PBEsol predicts that nickeline (nickel arsenide) (NiAs) has a wavenumber of the lowest-lying optical phonon at the Brillouin zone centre (negative if imaginary) of 116.0 1/cm, a direction-averaged CLTE at 300 K of 12.12 ppm/K, a linear thermal expansion coefficient perpendicular to the c axis at 300 K of 10.74 ppm/K, an αc at 300 K of 14.87 ppm/K, a macroscopic Grüneisen parameter at 300 K of 1.970 and a constant-pressure heat capacity at 300 K of 48.74 J/(mol K).

PBEsol gives Ga3NP2 (P3m1) a wavenumber of the lowest-lying optical phonon at the Brillouin zone centre (negative if imaginary) of 69.97 1/cm, a direction-averaged CLTE at 300 K of 6.762 ppm/K, a linear thermal expansion coefficient perpendicular to the c axis at 300 K of 9.181 ppm/K, an αc at 300 K of 1.922 ppm/K, a macroscopic Grüneisen parameter at 300 K of 0.974 and a constant-pressure heat capacity at 300 K of 127.56 J/(mol K).

In the lab, CdCO3 (R-3c) shows a linear thermal expansion coefficient of 19 10⁻⁶/K (along c), a heat capacity of 82.39 J/(mol K) (G0_2 (calcite type), 298.15 K) and a standard entropy of 103.9 J/(mol K) (298.15 K, adiabatic calorimetry). PBEsol gives otavite (cadmium carbonate) (CdCO3) a wavenumber of the lowest-lying optical phonon at the Brillouin zone centre (negative if imaginary) of 89.09 1/cm, a direction-averaged CLTE at 300 K of 8.276 ppm/K, a macroscopic Grüneisen parameter at 300 K of 1.013, a constant-pressure heat capacity at 300 K of 81.85 J/(mol K) and an entropy at 298.15 K of 98.05 J/(mol K).

Measurements on PtTe2 (P-3m1) find a linear thermal expansion coefficient of 27 10⁻⁶/K (Cd(OH)2 type, powder, along c, 293 to 864 K, high-temperature X-ray diffraction), a heat capacity of 75.51 J/(mol K) (301 K) and a standard entropy of 122 J/(mol K) (298.15 K, relaxation and adiabatic calorimetry from 2 K). PBEsol predicts that PtTe2 (P-3m1) has a wavenumber of the lowest-lying optical phonon at the Brillouin zone centre (negative if imaginary) of 105.7 1/cm, a direction-averaged CLTE at 300 K of 10.81 ppm/K, a macroscopic Grüneisen parameter at 300 K of 1.163, a constant-pressure heat capacity at 300 K of 74.19 J/(mol K) and an entropy at 298.15 K of 122.10 J/(mol K).

PET-OMAD-S (machine-learned potential) gives SrPd₅ (P6/mmm) a wavenumber of the lowest-lying optical phonon at the Brillouin zone centre (negative if imaginary) of 66.05 1/cm, a direction-averaged CLTE at 300 K of 11.73 ppm/K, a macroscopic Grüneisen parameter at 300 K of 1.985, a constant-pressure heat capacity at 300 K of 146.70 J/(mol K) and an entropy at 298.15 K of 230.58 J/(mol K).

In experiments on BeO (P63mc), the linear thermal expansion coefficient is 9 10⁻⁶/K (wurtzite, ceramic), the linear thermal expansion coefficient is 8.5 10⁻⁶/K (hexagonal, single crystal, in the basal plane, 293 to 1073 K), the linear thermal expansion coefficient is 6.7 10⁻⁶/K (along c, 301 to 747 K), the Grüneisen parameter is 1.27 (bromellite, 298 K) and the heat capacity is 25.6 J/(mol K) (298.15 K, evaluated compilation). PBEsol predicts that wurtzite beryllia (BeO) (P6₃mc) has a wavenumber of the lowest-lying optical phonon at the Brillouin zone centre (negative if imaginary) of 323.7 1/cm, a direction-averaged CLTE at 300 K of 4.341 ppm/K, a linear thermal expansion coefficient perpendicular to the c axis at 300 K of 4.518 ppm/K, an αc at 300 K of 3.989 ppm/K, a macroscopic Grüneisen parameter at 300 K of 0.910 and a constant-pressure heat capacity at 300 K of 25.88 J/(mol K).

PBEsol predicts that BeZnS₂ (R3m) has a wavenumber of the lowest-lying optical phonon at the Brillouin zone centre (negative if imaginary) of 111.1 1/cm, a direction-averaged CLTE at 300 K of 6.894 ppm/K, a linear thermal expansion coefficient perpendicular to the c axis at 300 K of 7.393 ppm/K, an αc at 300 K of 5.896 ppm/K, a macroscopic Grüneisen parameter at 300 K of 0.863 and a constant-pressure heat capacity at 300 K of 82.88 J/(mol K).

PET-OMAD-S (machine-learned potential) predicts that L12 LiAl₃ has a wavenumber of the lowest-lying optical phonon at the Brillouin zone centre (negative if imaginary) of 216.7 1/cm, a direction-averaged CLTE at 300 K of 15.14 ppm/K, a macroscopic Grüneisen parameter at 300 K of 1.174, a constant-pressure heat capacity at 300 K of 90.32 J/(mol K) and an entropy at 298.15 K of 97.44 J/(mol K).

PBEsol predicts that BaHgO₂ (R3̄m) has a wavenumber of the lowest-lying optical phonon at the Brillouin zone centre (negative if imaginary) of 76.00 1/cm, a direction-averaged CLTE at 300 K of 6.572 ppm/K, a linear thermal expansion coefficient perpendicular to the c axis at 300 K of 7.487 ppm/K, an αc at 300 K of 4.742 ppm/K, a macroscopic Grüneisen parameter at 300 K of 0.607 and a constant-pressure heat capacity at 300 K of 87.68 J/(mol K).

PET-OMAD-S (machine-learned potential) gives ScInN2 (R3m) a wavenumber of the lowest-lying optical phonon at the Brillouin zone centre (negative if imaginary) of 102.9 1/cm, a direction-averaged CLTE at 300 K of 3.980 ppm/K, a macroscopic Grüneisen parameter at 300 K of 0.758, a constant-pressure heat capacity at 300 K of 76.92 J/(mol K) and an entropy at 298.15 K of 79.00 J/(mol K).

PBEsol predicts that Ti₃Sb (Pm3̄n) has a wavenumber of the lowest-lying optical phonon at the Brillouin zone centre (negative if imaginary) of 97.10 1/cm, a direction-averaged CLTE at 300 K of 9.560 ppm/K, a macroscopic Grüneisen parameter at 300 K of 1.562, a constant-pressure heat capacity at 300 K of 99.52 J/(mol K) and an entropy at 298.15 K of 131.00 J/(mol K).

PBEsol gives CdZn₂Se₂Te (P3m1) a wavenumber of the lowest-lying optical phonon at the Brillouin zone centre (negative if imaginary) of 33.55 1/cm, a direction-averaged CLTE at 300 K of 6.480 ppm/K, a linear thermal expansion coefficient perpendicular to the c axis at 300 K of 7.303 ppm/K, an αc at 300 K of 4.836 ppm/K, a macroscopic Grüneisen parameter at 300 K of 0.696 and a constant-pressure heat capacity at 300 K of 144.24 J/(mol K).